First-principles data

HSE06 hybrid DFT gives lithiomarsturite (LiCa₂Mn₂Si₅O₁₄(OH)) a computed minimum direct band gap of 4.81 eV.
HSE06 hybrid DFT predicts that Cs₃SiS₃ (C2/m) has a computed minimum direct band gap of 3.65 eV and a computed band-gap energy (incl. SOC) of 3.43 eV.
HSE06 hybrid DFT gives ZnO (R3m) a computed minimum direct band gap of 2.49 eV and a computed band-gap energy (incl. SOC) of 2.47 eV. Experiment gives ZnO (phase not stated) a band gap of 3.37 eV (bulk literature value). Experiment gives ZnO (wurtzite, P63mc) a band gap of 3.35 eV (300 K, direct).
HSE06 hybrid DFT predicts that BiNbO₄ (P2/c) has a computed minimum direct band gap of 3.32 eV. Experiment gives BiNbO4 (P-1) a band gap of 3.36 eV (powder, diffuse reflectance).
HSE06 hybrid DFT predicts that C₃H₄AgN₃ (Pna2₁) has a computed minimum direct band gap of 5.31 eV, a computed band-gap energy (incl. SOC) of 5.20 eV and a computed minimum direct band gap with spin-orbit coupling of 5.20 eV.
r2SCAN+U+rVV10 predicts that Na₂BaMnCl₈ (P2/m) has a computed minimum direct band gap of 0.85 eV.
HSE06 hybrid DFT gives InCr₃Se₃ (P6₃/m) a computed minimum direct band gap of 1.35 eV.
GW (G0W0 from r2SCAN) predicts that orthorhombic-I ZrO2 (Pbca) has a computed minimum direct band gap of 5.52 eV, a Z_VBM of 0.76, a renormalisation factor Z at the conduction-band minimum of 0.81, a computed band-gap energy (incl. SOC) of 5.52 eV and a computed minimum direct band gap with spin-orbit coupling of 5.52 eV. When ZrO2 (monoclinic, P21/c) is measured, the smallest direct gap is 5.3 eV (electron energy loss spectroscopy). When ZrO2 (phase not stated) is measured, the band gap is 5.8 eV.
HSE06 hybrid DFT gives Ca₂HfVO₆ (P2₁/c) a computed minimum direct band gap of 2.59 eV and a computed band-gap energy (incl. SOC) of 2.52 eV.
HSE06 hybrid DFT gives Rb₂MnZr₂Se₆ (C2/m) a computed minimum direct band gap of 1.83 eV.
HSE06 hybrid DFT gives Ag₂BeGeO₄ (I-4) a computed minimum direct band gap of 2.52 eV.
HSE06 hybrid DFT predicts that Na₅AmO₄ (Immm) has a computed minimum direct band gap of 1.37 eV.
HSE06 hybrid DFT predicts that K₂ThSe₃ (C2/m) has a computed minimum direct band gap of 3.48 eV, a computed band-gap energy (incl. SOC) of 3.34 eV and a computed minimum direct band gap with spin-orbit coupling of 3.39 eV.
HSE06 hybrid DFT gives C₁₄H₂₂ (P2₁/c) a computed minimum direct band gap of 5.43 eV and a computed band-gap energy (incl. SOC) of 5.39 eV.
HSE06 hybrid DFT gives YAgGe₂S₆ (C2/c) a computed minimum direct band gap of 2.60 eV and a computed band-gap energy (incl. SOC) of 2.50 eV.
r2SCAN+rVV10 predicts that Hg2NBr (P63/mmc) has a computed minimum direct band gap of 1.63 eV and a computed band-gap energy (incl. SOC) of 1.30 eV.
HSE06 hybrid DFT predicts that LiBa₂Th₂ONF₈ (I-4m2) has a computed minimum direct band gap of 5.08 eV.
HSE06 hybrid DFT predicts that hexagonal BiPO4 (P3121) has a computed minimum direct band gap of 5.87 eV.
HSE06 hybrid DFT predicts that CsMgPuS₃ (Cmcm) has a computed minimum direct band gap of 3.16 eV.
r2SCAN meta-GGA predicts that ScAsO₄ (Cmcm) has a computed minimum direct band gap of 3.81 eV.
HSE06+D3 predicts that ZnSO₄·7H₂O (P2₁2₁2₁) has a computed minimum direct band gap of 6.92 eV.
HSE06 hybrid DFT predicts that C₃₂H₂₈N₂S₄ (P-1) has a computed minimum direct band gap of 3.72 eV and a computed band-gap energy (incl. SOC) of 3.70 eV.
HSE06 hybrid DFT gives LiCmMo₂O₈ (I-4) a computed minimum direct band gap of 4.55 eV and a computed band-gap energy (incl. SOC) of 4.04 eV.
HSE06 hybrid DFT gives Rb₂GdScO₄ (P2/c) a computed minimum direct band gap of 4.81 eV and a computed band-gap energy (incl. SOC) of 4.77 eV.